Compound; Symmetry; System; Functional; Atomic volume [Å^3/atom]; expt.
Sc2SnF8; Cmcm; -; r2SCAN+rVV10; 13.7; -
KNb(PO4)2; C2/m; -; r²SCAN; 15.0; KNb(PO4)2 (P21/c): volume 14.96 Å³/atom (diffraction)
NaTl2ScF6; Fm-3m; -; r²SCAN; 15.8; -
CoF3; Pnma; -; r2SCAN+U; 12.3; CoF3 (R-3c): volume 12.09 Å³/atom (diffraction)
K3InSiS4; P21; -; r²SCAN; 28.9; -
Zr2Ga; I4/mcm; -; GGA-PBE; 20.5; volume 20.39 Å³/atom (diffraction)
In3P2As; P3m1; -; r²SCAN; 26.5; -
LiFe2F5; Cmcm; -; r2SCAN+U; 12.8; -
inverse perovskite Lu3InN; -; -; r²SCAN; 20.4; volume 20.39 Å³/atom (diffraction)
PbTmBiS4; Pnma; -; r2SCAN+rVV10; 24.6; -
hexagonal CdS; -; -; GGA-PBE; 25.9; volume 25.12 Å³/atom (diffraction)
CuGaI4; I-4; -; r2SCAN+rVV10; 35.2; volume 35.91 Å³/atom (diffraction)
NaCo2Ge2; I4/mmm; -; r²SCAN; 15.4; -
CuAu-ordered GaAlAs2; -; +2.4% biaxial strain in the (110) plane; RPBE; 25.3; -
AuInSb; P4/nmm; -; GGA-PBEsol; 24.5; -
NdCo4B4; P42/n; -; GGA-PBE; 10.5; volume 10.61 Å³/atom (diffraction)
InBN2; P-4m2; +1% biaxial strain in the (110) plane; SevenNet-0 (machine-learned potential); 10.4; -
PbCo2(PO4)2(OH)2; C2/m; -; r2SCAN+U; 10.0; -
Rb2ZrO3; C2/m; -; r²SCAN; 17.0; -
Rb2Na3TlSe4; P42/mcm; -; r2SCAN+rVV10; 30.6; -
marcasite-type FeSe2; Pnnm; -; LDA; 15.9; volume 16.48 Å³/atom (50 K, diffraction)
RbLaHf2O6; I-42m; -; r²SCAN; 13.9; -
wurtzite GeC; -; +1% biaxial strain in the (0001) plane; PET-OMAD-S+D3(BJ) (machine-learned potential); 11.9; -
CaPtSi3; I4mm; -; r²SCAN; 17.6; -
naquite (FeSi); -; at 4 GPa; GGA-PBEsol; 10.5; -
NaN3; R-3m; -; r²SCAN; 14.3; -
TiS2; Pbcn; -; r²SCAN; 19.2; TiS2 (C2/m): volume 39.12 Å³/atom (diffraction)
zinc-blende CdTe; F-43m; -; r²SCAN; 35.3; volume 34.01 Å³/atom (diffraction)
LiSn; R-3m; -; r²SCAN; 20.3; LiSn (P2/m): volume 20.53 Å³/atom (diffraction)
zinc-blende GaP; F-43m; +1.5% biaxial strain in the (001) plane; MACE-MPA-0 (machine-learned potential); 21.2; unstrained GaP (F-43m): volume 20.24 Å³/atom (diffraction)
TiBr; R-3m; -; r2SCAN+rVV10; 21.3; -
PbTiO3; P4mm; at 12 GPa; GGA-PBE; 11.9; PbTiO3 (P4mm) at ambient pressure: volume 12.67 Å³/atom (158 K, diffraction)